{"compound": "La₂Sn₂O₇ (lanthanum stannate)", "space_group": "Fd-3m", "system": "temperature: 300, grain: 20", "method": "Boltzmann equation in PET-MAD, on a structure that the potential relaxed and DFT didn't", "direction-averaged lattice thermal conductivity at 300 K from the phonon BTE with a machine-learning interatomic potential [W/(m·K)]": 6.02, "largest eigenvalue of the κl tensor at 300 K (MLIP + BTE) [W/(m·K)]": 6.02, "lattice thermal conductivity along the least conductive direction at 300 K (BTE, machine-learned potential) [W/(m·K)]": 6.02, "ratio of largest to smallest principal lattice thermal conductivity at 300 K from the phonon Boltzmann equation with a machine-learnt potential": 1.00, "directionally averaged lattice thermal conductivity κL of the isotopically pure crystal at 300 K from the phonon BTE with an ML potential [W/(m·K)]": 6.04, "phonon ⟨Γ/ω⟩ at 300 K (MLIP, BTE) [%]": 2.10}
{"compound": "K₂HgSnSe₄", "space_group": "I-42m", "method": "DFT (r2SCAN)", "remark": "signs depend on the cell's orientation", "second-harmonic generation coefficient d14 [pm/V]": -17.0}
{"compound": "non-crystalline As₂₄S₇₆", "method": "r2SCAN+rVV10", "remark": "a learned potential made the glass", "harmonic specific heat at 500 K [J/(g K)]": 0.563, "harmonic specific heat at 600 K [J/(g K)]": 0.571}
{"compound": "Rb2ZrSeS2", "space_group": "Cmcm", "method": "r2SCAN+rVV10", "E_hull [meV per atom]": 0.0, "cohesion energy [eV per atom]": 4.46, "ρ [g/cm3]": 3.59}
{"compound": "TaNbS", "space_group": "P4/nmm", "method": "DFT (r2SCAN)", "average Bader charge of Ta [e]": 0.26, "average Bader charge of Nb [e]": 0.89, "average Bader charge of S [e]": -1.15}
{"compound": "AgTaO3", "space_group": "C2/m", "system": "-0.8% biaxial strain in the (010) plane", "method": "DFT (r2SCAN)", "static relative permittivity": 16, "measured": "unstrained AgTaO3 (R3c): static permittivity = 150 (powder, dielectric measurement at 1 MHz)"}
{"compound": "ZrNiAgAl", "space_group": "P-6m2", "method": "SevenNet-0 (machine-learned potential)", "lowest optical-branch frequency at the BZ center (negative for an imaginary mode) [cm-1]": 83.10}
{"compound": "P4/mmm NbIr(101) on P63/mmc Tc(0001)", "method": "r2SCAN+rVV10", "work of separation [J/m2]": 5.15, "smallest cross-interface atomic separation [angstrom]": 2.68, "ΔΦ (NbIr relative to Tc) [eV]": -0.356}
{"compound": "VPd₂", "space_group": "Immm", "system": "under biaxial strain of +1% in the (010) plane", "method": "DFT (r2SCAN)", "cell length a [angstrom]": 2.747, "unit cell dimension b [angstrom]": 3.718, "cell length c [angstrom]": 8.338, "ρ [g/cm3]": 10.29, "average distance from each atom to its closest neighbor [angstrom]": 2.674, "distance from palladium to the closest atom in its first coordination shell [angstrom]": 2.674, "measured": "VPd2 (Immm): a = 2.75, b = 3.751, c = 8.25 Å (diffraction, on the paper's own axes)"}
{"compound": "Ba5GaBr5", "space_group": "C2/m", "method": "r2SCAN+rVV10", "Vzz at the Ga nucleus [×10²¹ V/m²]": 3.60, "electric field gradient asymmetry η at the gallium nucleus": 0.48, "Ga NQCC (absolute value) [MHz]": 14.9, "highest ν_NQR(Ga) [MHz]": 7.73}
{"compound": "Fe₂CrSe₄", "space_group": "P-1", "method": "r2SCAN with spin–orbit coupling", "MCA constant [MJ/m³]": 0.59, "magnetic anisotropy energy (MAE) [meV per magnetic atom]": 0.17}
{"compound": "Co5Ir3", "space_group": "C2/c", "system": "193Ir Mössbauer spectrum", "method": "DFT (r2SCAN)", "average isomer shift relative to Ir metal [mm/s]": 0.72}
{"compound": "Hf₄Fe₃Ni", "space_group": "Pmmm", "method": "DFT (r2SCAN)", "Hf 5d PDOS at EF (states/eV/Hf atom)": 0.34, "Fe 3d PDOS at EF (states/eV/Fe atom)": 0.44, "Ni 3d PDOS at EF (states/eV/Ni atom)": 0.34}
{"compound": "non-crystalline 74.2HfO₂·17.6Ta₂O₅·8.2Al₂O₃", "method": "r2SCAN+rVV10", "remark": "a learned potential made the glass", "mass density [g/cm3]": 8.325, "Young's modulus [GPa]": 141.481, "average cation coordination": 5.985, "mean bond distance [angstrom]": 2.044, "formation energy relative to the pure elements [eV per atom]": -3.460}
{"compound": "Ca4Se3Te", "space_group": "I4/mmm", "method": "DFT-PBEsol", "mean atomic volume [Å^3/atom]": 27}
{"compound": "Ga₄P₃Sb", "space_group": "I-42m", "method": "DFT (r2SCAN)", "median photon energy of the optical transitions [eV]": 4.338}
{"compound": "Tl₃YSb₂S₆", "space_group": "C2/m", "method": "r2SCAN+rVV10", "me* [m_e]": 0.24}
{"compound": "SnTe (stannous telluride)", "space_group": "Cmcm", "method": "hybrid DFT (HSE06)", "theoretical Eg^dir [eV]": 0.86, "bandgap calculated with spin–orbit coupling (SOC) [eV]": 0.12, "measured": "SnTe (Fm-3m): band gap = 0.2 eV; SnTe (rock salt): band gap = 0.18 eV (300 K, direct)"}
{"compound": "BaSrNi₂As₄", "space_group": "Amm2", "method": "DFT (r2SCAN)", "G-modulus [GPa]": 27.7, "Young's modulus [GPa]": 74.1, "Poisson's ratio": 0.34, "ρ [g/cm3]": 6.40, "incompressibility K [GPa]": 75.3, "elastic anisotropy (universal index)": 2.6}
{"compound": "film of orthorhombic W₂C(111) on bcc Mo(110)", "method": "r2SCAN+rVV10", "work of separation [J/m2]": 5.04, "smallest cross-interface atomic separation [angstrom]": 2.19, "ΔΦ (W₂C relative to Mo) [eV]": -0.28}
{"compound": "Pnnm FeAs2(010) on I4/m CsAgO(110)", "method": "r2SCAN+rVV10 with HSE06 band edges", "valence band step from CsAgO to FeAs₂ [eV]": -0.114, "conduction band step from CsAgO to FeAs₂ [eV]": -1.52}
{"compound": "Hf₆AuSn₂", "space_group": "P-62m", "method": "DFT (r2SCAN)", "electronic DOS at the Fermi energy [per eV per atom]": 0.60}
{"compound": "SrCo(SeO₄)₂", "space_group": "R-3", "system": "T/K = 300", "method": "r2SCAN+U", "phonon thermal conductivity in the a direction inside one 100 nm grain [W/(m·K)]": 1.4, "intragranular κ_lat along the b axis (grain size 100 nm) [W/(m·K)]": 1.4, "lattice contribution to the thermal conductivity along c within one grain of size 100 nm [W/(m·K)]": 1.1}
{"compound": "Hf₃Ni₄Bi₂Sb₂", "space_group": "I-42m", "method": "DFT (r2SCAN)", "closest Hf–Ni contact distance [angstrom]": 2.54, "closest Ni–Bi contact distance [angstrom]": 2.61, "closest Ni–Sb contact distance [angstrom]": 2.64}
{"compound": "CaCuF4", "space_group": "I41/a", "method": "r2SCAN+U", "Cu 3d orbital occupancy per atom": 9.1, "centre of gravity of the occupied Cu 3d states with respect to the top of the valence band [eV]": -2.16, "F 2p orbital occupancy per atom": 5.8, "centre of gravity of the occupied F 2p states with respect to the top of the valence band [eV]": -1.86}
{"compound": "YTa₂B₆", "space_group": "P6/mmm", "method": "DFT (r2SCAN)", "closest B–B contact distance [angstrom]": 1.75, "closest Ta–B contact distance [angstrom]": 2.50, "closest Y–B contact distance [angstrom]": 2.53}
{"compound": "NbS₃ (niobium trisulphide)", "space_group": "P2₁/c", "method": "DFT (r2SCAN)", "r2SCAN gap without SOC [eV]": 0.48, "measured": "NbS3 (type II, P21/m): band gap = 0.38 eV (Peierls gap 2Δ of the charge-density-wave state)"}
{"compound": "Ba₃CaZn₃", "space_group": "Cmcm", "method": "DFT (r2SCAN)", "Vzz at the Ca nucleus [×10²¹ V/m²]": 3.51, "electric field gradient asymmetry η at the calcium nucleus": 0.44, "Ca NQCC (absolute value) [MHz]": 3.46, "highest ν_NQR(Ca) [MHz]": 0.727}
{"compound": "beta-dibarium titanate", "system": "(0 0 1) surface plane", "method": "r2SCAN+rVV10", "surface ionisation energy [eV]": 4.6}
{"compound": "Pd₂Cu₁₃", "space_group": "P-1", "method": "DFT (r2SCAN)", "closest Cu–Cu contact distance [angstrom]": 2.50, "closest Pd–Cu contact distance [angstrom]": 2.56}
{"compound": "Y₂Co₂B₂C", "space_group": "C2/m", "method": "DFT (r2SCAN)", "average Bader charge of Y [e]": 1.72, "average Bader charge of Co [e]": -0.15, "average Bader charge of B [e]": -0.85, "average Bader charge of C [e]": -1.42}
{"compound": "Cs2Cd2SSe2", "space_group": "C2/m", "system": "-1% biaxial strain in the (100) plane", "method": "hybrid DFT (HSE06)", "lowest optical-branch frequency at the BZ center (negative for an imaginary mode) [cm-1]": 30.41}